First-principles data

InAlPSb in R3m, Si substituting for P, 1 in 7
functional: TPSS
remark: doubtful: it includes the strain energy of another functional's geometry
ΔE_sub: 1.6 eV

MnWCl5 in #174
functional: r2SCAN+U
ρ_calc: 3.26 g/cc
E_hull (compound itself excluded from the hull): 68 meV per atom

TiV2N3 in #139
functional: DFT-PBEsol
V/N: 9 Å^3/atom

TaCo2B2 in #144
functional: DFT-r2SCAN
ΔHf: -0.4 eV atom⁻¹

ScAlP2 in #156
functional: DFT (LDA)
wavenumber of the lowest-lying optical phonon at the Brillouin zone centre (negative if imaginary): 69.30 cm-1

KI in #225
functional: DFT-PBEsol
ρ_calc: 3.196 g/cc
⟨dNN⟩: 3.507 Å
lattice parameter along the a axis: 7.014 Å
average K-site bond length (6 nearest neighbors): 3.507 Å
experimental value: density = 3.12 g/cm³ (293 to 298 K), a = 7.066 Å

K2MgGeS4 in I-42m
functional: G0W0 with the Bethe-Salpeter equation (from r2SCAN)
calculated G0W0+BSE optical gap: 4.18 eV
lowest direct excitonic transition energy from G₀W₀ and the Bethe–Salpeter equation: 4.18 eV
calculated binding energy of the exciton associated with the optical gap: 0.74 eV

KYS2 in #166
functional: DFT-PBE
V/N: 26 Å^3/atom
experimental value: volume = 25.54 Å³/atom (293 K, diffraction)

alpha-Ta2C in #164, -2.4% biaxial strain parallel to (0001)
functional: DFT-PBEsol
remark: without LO-TO splitting
highest phonon wavenumber at q = 0 (without LO–TO splitting): 698 cm-1

CsCuSnS3 in #17
functional: DFT-r2SCAN
magnetization M: 0.0 Bohr magnetons per atom

Ta3HfC4 in #123
functional: DFT-r2SCAN
C33: 660.1 GPa
C44: 195.2 GPa
polycrystalline Poisson's ratio ν (Hill average): 0.213
aggregate compressional wave velocity VP: 6.610 km s⁻¹
speed of sound (shear waves, polycrystal): 3.990 km s⁻¹
Debye temperature (elastic): 583.5 K

cubic BAs in F-43m, -0.8% biaxial strain in the (111) plane
functional: optB88-vdW
calculated minimum direct band gap: 3.236 eV
experimental value: unstrained BAs (zinc blende, F-43m): smallest direct gap = 4.12 eV (300 K, spectroscopic ellipsometry)

4H-SiC, under uniaxial strain of +2.4% in the [1-100] direction
functional: Vashishta (force field)
wavenumber of the lowest-lying optical phonon at the Brillouin zone centre (negative if imaginary): 181.0 cm-1

Pb3GeSn2 in #44
functional: MACE-MPA-0 (machine-learned potential)
remark: without LO-TO splitting
highest phonon wavenumber at q = 0 (without LO–TO splitting): 149 cm-1

full-Heusler TiNi2Sn, P = 8 GPa
functional: DFT (LDA)
DOS within ~0.2 eV of EF: 0.598 states/eV per atom
average vF: 3.275 10⁵ m/s

GaTeI in #164
functional: r2SCAN+D4
magnetization M: 0.0 Bohr magnetons per atom

LaThN2 in #166
functional: DFT-r2SCAN
ρ_calc: 9.24 g/cc
E_hull (compound itself excluded from the hull): -12 meV per atom
cohesive energy (E_coh): 6.56 eV atom⁻¹
total DOS at the Fermi energy: 0.33 per eV per atom

modified pyrochlore RbFe2F6
functional: DFT-HSE06
remark: from a coarse k-mesh
mean altermagnetic spin-splitting energy calculated with the HSE06 hybrid functional: 0.001 eV

rock-salt ScSb in Fm-3m
functional: MACE-MPA-0 (machine-learned potential)
V/N: 26 Å^3/atom
experimental value: volume = 24.87 Å³/atom (diffraction)

LiNiO2 in I41/amd
functional: r2SCAN+U+rVV10
largest local moment: 0.98 μB
μ0M: 0.00 T
FM stabilisation energy against the most favourable competing order: -6.7 meV per magnetic atom

D022 VAl3
functional: DFT-PBEsol
DOS within ~0.2 eV of EF: 0.205 states/eV per atom
average vF: 2.163 10⁵ m/s

PtGe2 in #225
functional: DFT-r2SCAN
ρ_calc: 10.38 g/cc
cohesive energy (E_coh): 4.75 eV atom⁻¹
total DOS at the Fermi energy: 0.368 per eV per atom

GaN
functional: GW (G₀W₀@PBE)
calculated E_gap: 3.1 eV
experimental value: band gap = 3.4 eV (bulk)

GaGeSe in #166
functional: DFT-HSE06
calculated smallest direct gap: 1.02 eV

CuMnF4 in #140, double counting: following, kelvin: 600
functional: PBEsol+DMFT at 600 K
magnetic-ion character at the poorer band edge in DMFT, set to 0 if gapless or if a wide band determines the gap: 86 %

Ni2O(PO4) in #141
functional: DFT-PBE
shear modulus G: 65 GPa
elastic modulus: 171 GPa

layered LiMoO2 in #166
functional: DFT-r2SCAN
ρ_calc: 6.30 g/cc
cohesive energy (E_coh): 5.23 eV atom⁻¹
total DOS at the Fermi energy: 0.23 per eV per atom

BaIr2As2 in #139
functional: PBEsol with the coupling to phonons
Sommerfeld coefficient: 11.47 mJ/(mol K²)

Sr3BN3 in #123
functional: DFT-r2SCAN
V/N: 18 Å^3/atom

hcp Zn in P63/mmc
functional: DFT-r2SCAN
ρ_calc: 7.57 g/cc
cohesive energy (E_coh): 1.47 eV atom⁻¹
total DOS at the Fermi energy: 0.18 per eV per atom
experimental value: density = 7133 kg/m³ (hcp, 298 K), cohesive energy = 31.2 kcal/mol (298 K)

TaNbS4 in #187
functional: r2SCAN+rVV10
V/N: 20 Å^3/atom

tolovkite (IrSbS) in P213
functional: r2SCAN+rVV10
ρ_calc: 10.37 g/cc
E_hull (compound itself excluded from the hull): -119 meV per atom
cohesive energy (E_coh): 5.09 eV atom⁻¹
experimental value: density = 10.5 g/cm³ (tolovkite)